r²SCAN run on Al7 C3 N3 (P6_3mc) finished: mean atomic volume = 11.1 A^3/atom [experimental value: volume = 10.99 Å³/atom (diffraction)]
HSE06 run on Br1 F3 Ru1 (Cmmm) finished: calculated E_g (direct) = 2.73 eV
r²SCAN run on La3 Pt1 Rh2 Sn3 (P-62m) (remark: metallic, and in good metals electrons carry most of the heat) finished: Pugh's ratio B/G = 2.48, longitudinal sound velocity v_L = 4.09 km s⁻¹, transverse elastic wave velocity v_t = 2.09 km s⁻¹, average sound velocity = 2.35 km s⁻¹, Debye temperature θ_D = 245 K, amorphous limit of the lattice thermal conductivity = 0.57 W/m·K
r²SCAN+rVV10 run on copper(I) tetrabromoaluminate (P-42c) finished: shortest Al–Br bond length = 2.32 Å, shortest Cu–Br bond length = 2.44 Å